Simulation summary

compound  space group  system  method  remark  result  experiment
monoclinic RbFeNbS3  P2_1/m  -  r2SCAN shifted to the HSE06 gap  -  calculated blueshift of the absorption onset from the bandgap 0.14 eV; threshold energy for direct absorption of 10 per micrometer 0.89 eV; direct-transition absorption coefficient α(589 nm) 23 per μm; η_max of an ideal 0.5 μm thick solar cell (direct transitions only) 18.7 %  -
a-As37Se63  -  -  r2SCAN+rVV10  a learned potential made the glass  harmonic heat capacity at 100 K 0.226 J g⁻¹ K⁻¹; harmonic heat capacity at 150 K 0.268 J g⁻¹ K⁻¹; harmonic heat capacity at 200 K 0.289 J g⁻¹ K⁻¹; harmonic heat capacity at 250 K 0.300 J g⁻¹ K⁻¹; harmonic heat capacity at 300 K 0.306 J g⁻¹ K⁻¹; harmonic heat capacity at 400 K 0.313 J g⁻¹ K⁻¹  -
tetragonal CoSnPb  P4/mbm  -  vdW-DF-cx  doubtful: it includes the strain energy of another functional's geometry  E_f 0.2 eV per atom  -
cubic ScRh3C  Pm-3m  -  DFT (r2SCAN)  -  mean on-site interatomic force constant (IFC) for Sc 96 N/m; mean on-site interatomic force constant (IFC) for Rh 149 N/m; mean on-site interatomic force constant (IFC) for C 204 N/m  -
Y0.5Mn0.5CoGe  Pnma  random solid solution  DFT (r2SCAN)  -  mixing enthalpy 62.0 meV/atom; ΔH_mix/[x(1 − x)] 0.744 eV per shared site; density 7.21 g/cm^3; relative volume deviation from Vegard's law 2.1 %  -
MgCuGa  Amm2  -  DFT (r2SCAN)  -  density 5.64 g/cm^3; E_hull (compound itself excluded from the hull) 47 meV/atom; cohesive energy of the solid 2.99 eV per atom; DOS at E_F 0.26 per eV per atom  -
orthorhombic Li2CaMg3Au6  Cmmm  -  DFT (r2SCAN)  -  E_f -0.6 eV per atom  -
trigonal BaMgPH  P3m1  -  GLLB-SC  -  hole effective mass (harmonic mean over directions) 0.766 m_0  -
Ca3Ni4Zn2  C2/m  -  DFT (r2SCAN)  -  V_zz at the Zn nucleus 7.33 ×10²¹ V/m²; asymmetry parameter of the electric field gradient at Zn 0.56; unsigned quadrupole coupling constant (QCC) of Zn 21.6 MHz; highest Zn NQR frequency 6.15 MHz  -
TiCoAl  P63/mmc  -  EAM (force field)  doubtful: it relaxed to a cell whose proportions differ from the given one's by over 8%; without LO-TO splitting  highest Γ-point phonon frequency 319 cm-1  -
silver subfluoride (10-10) on tin dioxide (101), coincidence cell 3  -  -  r2SCAN+rVV10 with HSE06 band edges  this method failed a lab check: a barrier's change between two metals on one substrate  n-type Schottky barrier height 0.0745 eV; p-type Schottky barrier height 2.78 eV  -
monoclinic Ag3PtCl2F6  C2/m  -  DFT (r2SCAN)  -  number of electrons in occupied 4d states per Ag atom 9.7; occupied Ag 4d band center relative to the Fermi level -2.05 eV; number of electrons in occupied 5d states per Pt atom 7.4; occupied Pt 5d band center relative to the Fermi level -3.96 eV; number of electrons in occupied 3p states per Cl atom 5.5; occupied Cl 3p band center relative to the Fermi level -2.92 eV  -
rhombohedral Sb2Se2Te  R-3m  S_Te, 1 out of 7  r2SCAN+D3(BJ)  -  substitutional energy -0.2 eV  -
tetragonal palladium(II) selenide  P4_2/m  (100)-oriented surface  DFT (r2SCAN)  -  electron work function 5.3 eV  -
trigonal GaAl3N4  P3m1  -  GW (G0W0@LDA)  -  calculated energy band gap 4.9 eV  Al0.75Ga0.25N (alloy, wurtzite, P63mc): band gap 5.25 eV (film, 300 K, deep-UV photoluminescence)
Zn0.125Cd0.875S0.25Se0.75/GaSb on GaSb(110)  -  -  HSE06 with spin–orbit coupling  this method failed a lab check: barrier for electrons  conduction band offset (GaSb relative to Zn0.125Cd0.875S0.25Se0.75) 0.675 eV  -
1T-NbSe2  P-3m1  -  r2SCAN+rVV10  -  average QTAIM atomic volume of Nb 13.4 Å^3; average QTAIM atomic volume of Se 26.3 Å^3  -
InAlAs2  R3m  As vacancy, site 3a at 0 0 0.62  r2SCAN+rVV10 with HSE06 band edges  -  emission FWHM at 300 K for hole capture in charge state -1 0.33 eV  -
La2Ta2O7F2  C2/m  -  DFT (r2SCAN)  -  rms vibrational amplitude of lanthanum along a single axis at T = 298 K 0.071 angstrom; rms vibrational amplitude of tantalum along a single axis at T = 298 K 0.061 angstrom; rms vibrational amplitude of oxygen along a single axis at T = 298 K 0.088 angstrom; rms vibrational amplitude of fluorine along a single axis at T = 298 K 0.099 angstrom  -
tetragonal Na2UCl6  P4_2/mnm  -  r2SCAN+U  -  U-site μ_spin magnitude (incl. SOC) 1.77 μ_B; total spin moment M_spin with spin–orbit coupling (SOC) 1.89 μB per formula unit  -
Fm-3m GeTe(100) on P63/mmc BN(0001)  -  -  r2SCAN+rVV10  -  ideal work of separation 0.34 J m⁻²; shortest nearest-neighbour distance across the interface 3.62 angstrom; interface dipole barrier 0.28 eV  -
rhombohedral Mg2BrCl3  R-3m  O_Br  hybrid DFT (HSE06)  -  ε(0/1+) − E_v 1.07 eV; E_c − ε(0/1+) 5.45 eV; ε(1-/0) − E_v 1.96 eV; E_c − ε(1-/0) 4.55 eV  -
TlNdS2  R-3m  -  hybrid DFT (HSE06)  -  optical dielectric constant 6.36; optical index n 2.52; optical birefringence 0.058; R (below E_g) 0.187; clamped-ion polarisability 16.9 Å³ per formula unit  -
orthorhombic Sc2SeS2  Fddd  -  r2SCAN+rVV10  -  E_f -2.1 eV per atom  -
PtSnTe  Pca21  Sb on Te's site  r2SCAN with HSE06 band edges  -  ε(1-/0) − E_v 0.00 eV; E_c − ε(1-/0) 0.16 eV  -
monoclinic CaLaMgTaO6  Pc  -  hybrid DFT (HSE06)  -  calculated smallest direct gap 5.90 eV; calculated band gap with SOC 5.83 eV  -
tetragonal Pd2CuAu  P4/mmm  -  DFT (r2SCAN)  -  ħω_p (intraband, unscreened) 6.36 eV; plasmonic FOM (−Re ε/Im ε) at 633 nm 0.55; fraction of incident sunlight absorbed by an opaque specimen 32 %; visible light transmission (VLT) through a 10 nm film 28 %; energy width ΔE of the hyperbolic window 0.00 eV; mean interband ε″ (800–2500 nm) 29  -
monoclinic zinc tungstate  C2/c  -  hybrid DFT (HSE06)  -  calculated energy band gap 4.7 eV  -
monoclinic K2PuBr4Cl2  C2/m  -  r2SCAN+rVV10  -  N_V (300 K) 3.3e+20 cm⁻³; energy offset ΔE to the next same-spin valence band 0.07 eV; absolute VBM↑–VBM↓ separation 0.34 eV  -
monoclinic La2Sc  C2/m  -  DFT (r2SCAN)  -  shortest Sc–Sc bond length 3.19 angstrom; nearest-neighbour bond length d(La–Sc) 3.45 angstrom  -
trigonal CrMoSi2C4  P3m1  using the NbMoSi2C4 cell parameters  DFT (r2SCAN)  -  electronic DOS in a window of about ±0.4 eV centered on the Fermi energy 0.253 states/eV per atom; spin polarisation near the Fermi level 8.63 %; largest on-site spin moment 2.285 μ_B  -
Mo2CSi  P-6m2  neutral H interstitial, 36-atom cell, from the pure elements  DFT (PBEsol)  -  formation enthalpy 0.2 eV  -